Simulation summary

Compound, Space group, Case, Functional, Result, measured
B3 Co7 Nd2, #191, -, DFT (r2SCAN), ρ 8.49 g/cm3, -
Sc5Rh2PdIn2, P4/mbm, -, DFT (r2SCAN), "plasma energy 2.77 eV; root-mean-square Fermi velocity 2.94 ×10⁵ m/s; figure of merit ρ_0λ 21.8 ×10⁻¹⁶ Ω m²; ω_p,min 2.28 eV; ω_p,max 3.55 eV; electrical resistivity times electron mean free path (ρ·λ) for transport along the best axis 16.8 ×10⁻¹⁶ Ω m²", -
Nb2 V3 W6, #12, -, DFT (r2SCAN), density of states at the Fermi level with spin-orbit coupling 0.61 per eV per atom; SOC-corrected cohesive energy 6.60 eV atom⁻¹, -
Ga2 Pt4 U3, #12, -, DFT (r2SCAN), U 6d contribution to N(E_F) in states per eV per U atom 0.41; U 5f contribution to N(E_F) in states per eV per U atom 1.05; Pt 5d contribution to N(E_F) in states per eV per Pt atom 0.13; Ga 4s contribution to N(E_F) in states per eV per Ga atom 0.019; Ga 4p contribution to N(E_F) in states per eV per Ga atom 0.29, -
Cu1 Ni2 Sr1, #166, -, DFT (r2SCAN), formation energy per atom 0.0 eV atom⁻¹, -
InPS4, I-4, at 300 K, DFT (r2SCAN), a-axis lattice thermal conductivity 3.5 W m⁻¹ K⁻¹; b-direction phonon thermal conductivity k_ph 3.5 W m⁻¹ K⁻¹; phonon thermal conductivity parallel to c 4.5 W m⁻¹ K⁻¹, -
In2 Mn1 O6 Sn1, #146, at 300 K, r2SCAN+U, cubic-to-harmonic force ratio in percent at classical thermal displacements 15; percentage share of four-phonon interactions in the scattering of heat-conducting phonons 5; percentage of lattice thermal conductivity from wave-like tunnelling 3, -
Te1 Y2 Zn1, #63, -, r2SCAN+rVV10, smallest zinc–zinc separation d_min 2.77 Å; shortest Y–Zn distance 3.04 Å; shortest Y–Te distance 3.06 Å, -
Cu1 Pd9 V2, #123, -, DFT (r2SCAN), "3d orbital population per V atom (occupied states) 3.7; vanadium 3d band centre (filled states only, Fermi level at zero) -2.05 eV; 4d orbital population per Pd atom (occupied states) 9.3; palladium 4d band centre (filled states only, Fermi level at zero) -2.98 eV; 3d orbital population per Cu atom (occupied states) 9.8; copper 3d band centre (filled states only, Fermi level at zero) -2.00 eV", -
CdO, P3m1, -, DFT (r2SCAN), √⟨u_c²⟩ of Cd at 298 K 0.136 Å; u_rms of Cd perpendicular to c at 298 K 0.125 Å; √⟨u_c²⟩ of O at 298 K 0.133 Å; u_rms of O perpendicular to c at 298 K 0.123 Å, -
Pb2 Pd1 S5 U1, #36, -, DFT (r2SCAN), cell volume per atom 24 Å3/atom, -
Eu1 H2 I2 Sr1, #99, -, r2SCAN+rVV10, avg. Bader vol. (Sr) 19.1 Å³; avg. Bader vol. (Eu) 21.0 Å³; avg. Bader vol. (H) 11.1 Å³; avg. Bader vol. (I) 44.7 Å³, -
As2 Cu1 Sr2, #12, -, r2SCAN+rVV10, imaginary part of the dielectric constant due to interband transitions at 3 eV 11; imaginary part of the dielectric constant due to interband transitions at 5 eV 7.0, -
KBeVTe3, P21/m, -, r2SCAN+rVV10, valence-band effective DOS at room temperature 1.5e+19 cm^-3; energy separation to the next valence band of the same spin 0.08 eV; energy distance to the opposite-spin VBM 0.24 eV, -
Ca1 O2 Sr1, #141, Li(Ca), r2SCAN with HSE06 band edges, (0/-1) thermodynamic transition level above the valence band edge 0.86 eV; (0/-1) thermodynamic transition level below the conduction band edge 4.15 eV, -
I3 Pb1 Tl1, #63, hole carriers, r2SCAN+SOC, Seebeck coefficient S at T = 900 K and doping concentration 1e+18 cm⁻³ 712 uV/K; Seebeck coefficient S at T = 900 K and doping concentration 1e+19 cm⁻³ 513 uV/K; Seebeck coefficient S at T = 900 K and doping concentration 1e+20 cm⁻³ 318 uV/K; Seebeck coefficient S at T = 900 K and doping concentration 1e+21 cm⁻³ 135 uV/K, -
Ba2 Co1 O6 Re1, #225, -, r2SCAN+U, average electron effective mass 1.10 mₑ, -
Ga7 In3 Sn2, #10, -, DFT (r2SCAN), "resistivity × MFP, worst axis 11.2 ×10⁻¹⁶ Ω m²", -
In1 Se5 Y7, #63, -, hybrid DFT (HSE06), calculated bandgap 0.0 eV, -
VWB2, Amm2, -, DFT (r2SCAN), avg. Bader vol. (V) 8.5 Å³; avg. Bader vol. (W) 13.4 Å³; avg. Bader vol. (B) 8.4 Å³, -
SrCeO3, Pnma, -, DFT (r2SCAN), shear elastic modulus 54.4 GPa; Young's modulus (Y) 142 GPa; Poisson's ratio 0.31; ρ 5.74 g/cm3; bulk modulus 123 GPa; elastic anisotropy (universal index) 0.04, "density = 5.854 g/cm³ (perovskite, from unit-cell volume), bulk modulus = 110 GPa (GdFeO3-type perovskite, isothermal, from high-pressure compression)"
Ba6 Pt1 Rh1 Sr2, #225, -, DFT (r2SCAN), CIE L* 76; a* coordinate in CIELAB color space 6; b* 4; colour coordinate C* (CIELAB) 7, -
Bi2 In1 Y1, #123, -, r2SCAN+rVV10, elastic modulus c11 76.5 GPa; elastic modulus c12 38.3 GPa; elastic modulus c13 31.3 GPa; elastic modulus c33 112 GPa; elastic modulus c44 11.4 GPa; elastic modulus c66 43.9 GPa, -
PtNb2S4Se2, C2/m, -, rVV10, "near-Fermi-level density of states (DOS, window half-width ≈ 0.2 eV) 0.189 states/eV per atom", -
La3Pt2Ga4, C2/m, -, DFT (r2SCAN), density of states at the Fermi level 0.66 per eV per atom, -
PbZn3Te4, P-43m, -, DFT (r2SCAN), cell volume per atom 33 Å3/atom, -
delta-TaN, -, dilute O(N), DFT (r2SCAN), enthalpy of solution at saturation 0.68 eV; change in volume on solute incorporation 3.6 Å³ per solute atom, -
ScIrCoGe, F-43m, at 15 GPa, DFT (PBEsol), cell volume per atom 13 Å3/atom, -
Zr2InN MAX phase, -, -, DFT (r2SCAN), "Drude plasma frequency calculated with r2SCAN 3.74 eV; r2SCAN resistivity of a square wire of width 8 nm at room temperature 48.5 micro-ohm cm; phonon contribution to the resistivity at 77 K (Ziman formula, r2SCAN meta-GGA) 4.00 micro-ohm cm; Drude momentum relaxation time at room temperature calculated with r²SCAN 11.1 fs; temperature coefficient of the phonon-limited resistivity at room temperature in r2SCAN 0.395 % per K; maximum-to-minimum directional resistivity ratio from the r²SCAN functional 1.10", -
Be2 Mg1 S3, #9, -, DFT (r2SCAN), elastic modulus c46 -13.5 GPa, -
R-Nb2O5, -, -, DFT (r2SCAN), cell volume per atom 14 Å3/atom, volume = 14.64 Å³/atom (diffraction)
Ca1 O6 Te1 Ti1 (11-20) surface, #149, "terminated by 2 O over O, from the bulk band edges", DFT (r2SCAN), surface EA 4.9 eV, -